Calculated properties

PET-MAD-S 1.6 (machine-learned potential) predicts that NaInS2 (P-3m1, no. 164) has a G_Hill of 25.02 GPa, a Young's modulus (Voigt–Reuss–Hill average) of 64.46 GPa, a C11 of 104.8 GPa, a C12 of 43.60 GPa, a C13 of 19.56 GPa and a C33 of 88.20 GPa. PET-MAD-S 1.6+D3(BJ) (machine-learned potential) predicts that CsK2F3 (P-3m1, no. 164) has a G_Hill of 15.02 GPa, a Young's modulus (Voigt–Reuss–Hill average) of 39.16 GPa, a C11 of 53.49 GPa, a C12 of 21.01 GPa, a C13 of 26.42 GPa and a C33 of 44.82 GPa. Experimentally, AuSn (P63/mmc) has a Young's modulus of 71 GPa (resonance). PET-OMat-S (machine-learned potential) gives delta-AuSn (P63/mmc, no. 194) a G_Hill of 19.23 GPa, a Young's modulus (Voigt–Reuss–Hill average) of 52.63 GPa, a C11 of 84.07 GPa, a C12 of 56.45 GPa, a C13 of 50.04 GPa and a C33 of 127.2 GPa. PET-OMat-S (machine-learned potential) gives HfAsP (P4/nmm, no. 129) a G_Hill of 47.34 GPa, a Young's modulus (Voigt–Reuss–Hill average) of 124.0 GPa, a C11 of 167.1 GPa, a C12 of 68.62 GPa, a C13 of 74.19 GPa and a C33 of 214.1 GPa. PET-MAD-S 1.6 (machine-learned potential) predicts that Rb2SeI6 (Fm-3m) has a G_Hill of 5.93 GPa, a Young's modulus (Voigt–Reuss–Hill average) of 15.12 GPa, a C11 of 16.84 GPa, a C12 of 8.38 GPa, a C44 of 7.44 GPa and an isotropic Poisson ratio (VRH) of 0.275. PET-OMat-S (machine-learned potential) gives MgIr2Sn2 (P-3m1) a G_Hill of 51.63 GPa, a Young's modulus (Voigt–Reuss–Hill average) of 135.2 GPa, a C11 of 172.2 GPa, a C12 of 80.66 GPa, a C13 of 81.89 GPa and a C33 of 241.7 GPa. GGA-PBEsol predicts that Ca5MgSe6 (Cm, no. 8) has a G_Hill of 5.38 GPa, a Young's modulus (Voigt–Reuss–Hill average) of 15.39 GPa, a highest Γ-point phonon frequency of the simulation cell of 256.3 cm^-1, a mixing energy relative to MgSe and CaSe in the F-43m structure of 11.39 meV atom⁻¹, an isotropic Poisson ratio (VRH) of 0.429 and a longitudinal acoustic velocity (polycrystalline average) of 3.846 km/s. PET-OMat-S (machine-learned potential) gives PdCu4Ni2 (P-1, no. 2) a G_Hill of 59.82 GPa, a Young's modulus (Voigt–Reuss–Hill average) of 160.1 GPa, an isotropic Poisson ratio (VRH) of 0.338, a longitudinal acoustic velocity (polycrystalline average) of 5.087 km/s, a transverse acoustic velocity vT in polycrystalline form of 2.517 km/s and a Debye characteristic temperature from elastic data of 367.3 K. PET-OMat-S (machine-learned potential) predicts that YNi4Ga (Cmmm, no. 65) has a G_Hill of 67.16 GPa, a Young's modulus (Voigt–Reuss–Hill average) of 173.9 GPa, an isotropic Poisson ratio (VRH) of 0.295, a longitudinal acoustic velocity (polycrystalline average) of 5.463 km/s, a transverse acoustic velocity vT in polycrystalline form of 2.947 km/s and a Debye characteristic temperature from elastic data of 405.6 K. PET-MAD-S 1.6 (machine-learned potential) predicts that FrHO (Cmc21) (remark: doubtful: it relaxed to a cell whose proportions differ from the given one's by over 8%) has a G_Hill of 15.35 GPa, a Young's modulus (Voigt–Reuss–Hill average) of 36.99 GPa, an isotropic Poisson ratio (VRH) of 0.205, a longitudinal acoustic velocity (polycrystalline average) of 2.475 km/s, a transverse acoustic velocity vT in polycrystalline form of 1.507 km/s and a Debye characteristic temperature from elastic data of 183.6 K. r²SCAN predicts that YAlTe2 (Pm, no. 6) has a G_Hill of 35.53 GPa, a Young's modulus (Voigt–Reuss–Hill average) of 87.20 GPa, an isotropic Poisson ratio (VRH) of 0.227, a longitudinal acoustic velocity (polycrystalline average) of 4.190 km/s, a transverse acoustic velocity vT in polycrystalline form of 2.490 km/s and a Debye characteristic temperature from elastic data of 274.0 K. PET-OMat-S (machine-learned potential) predicts that CaNiSn (P4/nmm) has a G_Hill of 23.73 GPa, a Young's modulus (Voigt–Reuss–Hill average) of 62.03 GPa, a C11 of 104.2 GPa, a C12 of 24.90 GPa, a C13 of 36.47 GPa and a C33 of 79.49 GPa. r²SCAN+D3(BJ) predicts that C26H26Br2N2Te3 (P-1, no. 2) has a G_Hill of 4.54 GPa, a Young's modulus (Voigt–Reuss–Hill average) of 11.91 GPa and an isotropic Poisson ratio (VRH) of 0.311. SevenNet-l3i5+D3(BJ) (machine-learned potential) gives ordered Rb0.8K0.2F (I4/mmm, no. 139) a G_Hill of 14.69 GPa, a Young's modulus (Voigt–Reuss–Hill average) of 37.26 GPa, a C11 of 45.16 GPa, a C12 of 24.26 GPa, a C13 of 10.77 GPa and a C33 of 58.67 GPa. PET-OMat-S (machine-learned potential) gives RbTaBr3 (P63/mmc, no. 194) a G_Hill of 7.31 GPa, a Young's modulus (Voigt–Reuss–Hill average) of 18.97 GPa, a C11 of 19.60 GPa, a C12 of 16.87 GPa, a C13 of -3.67 GPa and a C33 of 95.01 GPa. MACE-MPA-0 (machine-learned potential) gives Sr2AgSb (R-3m, no. 166) a G_Hill of 15.92 GPa, a Young's modulus (Voigt–Reuss–Hill average) of 39.98 GPa, an isotropic Poisson ratio (VRH) of 0.256, a longitudinal acoustic velocity (polycrystalline average) of 3.036 km/s, a transverse acoustic velocity vT in polycrystalline form of 1.740 km/s and a Debye characteristic temperature from elastic data of 181.3 K.